Simulation summary

MgCo6As2P2 (Amm2) by DFT-HSE06 -> calculated band gap 0.00 eV
C<sub>18</sub>H<sub>13</sub>BrSe (#2) by DFT-HSE06 -> calculated band gap 3.28 eV
Mg6ZnMnO8 (P4/mmm) by DFT-HSE06 -> calculated band gap 3.27 eV
Sr<sub>2</sub>CaBi<sub>2</sub> (#72) by r2SCAN+rVV10 -> calculated band gap 1.01 eV
MgAu<sub>4</sub>Bi<sub>5</sub> (#12) by r2SCAN+rVV10 -> calculated band gap 0.00 eV
Ti<sub>2</sub>Rh<sub>5</sub>Ge (#55) by DFT-r2SCAN -> calculated band gap 0.00 eV
Y<sub>2</sub>MnScS<sub>6</sub> (#14) by DFT-HSE06 -> calculated band gap 1.03 eV
Rb<sub>4</sub>Pm<sub>3</sub>HoS<sub>8</sub> (#166) by DFT-HSE06 (remark: 4f levels left out) -> calculated band gap 3.11 eV
Sc<sub>2</sub>Fe (#140), treated as non-magnetic by DFT-r2SCAN -> calculated band gap 0.00 eV
TaCuGaAl (#47) by HSE12s -> calculated band gap 0.00 eV
YNi<sub>4</sub>Sn (#65) by PBEsol+DMFT -> calculated band gap 0.00 eV
CoPt14Zn (Amm2) by DFT-r2SCAN -> calculated band gap 0.00 eV
HfTiSi (#129), uniaxially strained by +0.8% along [110] by HISS -> calculated band gap 0.00 eV
V<sub>3</sub>Al<sub>2</sub>O (#213) by DFT-PBEsol -> calculated band gap 0.00 eV
Bi1.867B0.133Te3 (R-3m), random alloy by DFT-HSE06 (remark: The cell didn't keep the structure that is given, since its atoms moved up to 1.2 Å from their sites, so its values are those of a distorted form) -> calculated band gap 1.08 eV
Na2SrCoV2O8 (P21/c) by DFT-HSE06 -> calculated band gap 3.78 eV
SmErNCl<sub>3</sub> (#12) by DFT-HSE06 (remark: 4f levels left out) -> calculated band gap 3.10 eV
Li<sub>2</sub>AuSb (#216) by DFT-HSE06 -> calculated band gap 0.00 eV
chalcopyrite CuBS<sub>2</sub> by DFT-HSE06 -> calculated band gap 2.76 eV; vs measured: optical gap = 3.61 eV (at an unstated temperature, by diffuse reflectance, on a powder)
CoP2 (Pa-3) by HSE03 -> calculated band gap 0.00 eV; vs measured: CoP2 (P21/c): band gap = 0.34 eV (powder, temperature dependence of resistivity)
LiC2N3 (Cmcm) by SOGGA -> calculated band gap 4.04 eV
Si<sub>2</sub>SeS<sub>3</sub> (#14) by DFT-HSE06 -> calculated band gap 3.90 eV
Ba3TaP4 (Pnma) by DFT-HSE06 -> calculated band gap 0.00 eV
AlN (F-43m) by MN12-L -> calculated band gap 4.28 eV; vs measured: band gap = 5.4 eV (zincblende, 298 K)
Pt3Mg2Cu (P-3m1) by DFT-HSE06 -> calculated band gap 0.00 eV
C<sub>12</sub>H<sub>10</sub>BrNO (#2) by DFT-HSE06 -> calculated band gap 3.50 eV
Ti<sub>6</sub>PtGe<sub>2</sub> (#189) by DFT (LDA) -> calculated band gap 0.00 eV
K<sub>2</sub>GeTe<sub>3</sub>O<sub>12</sub> (#166) by DFT-r2SCAN -> calculated band gap 1.64 eV
TlAgHg2Cl8 (P-1) by DFT-HSE06 -> calculated band gap 1.86 eV
C<sub>2</sub>H<sub>2</sub>O<sub>4</sub> (#14), P = 2 GPa by TASK -> calculated band gap 4.01 eV
K3PoS2 (P-62m) by r2SCAN+rVV10 -> calculated band gap 0.00 eV
PbSn2Se3 (Immm) by DFT (LDA) -> calculated band gap 0.00 eV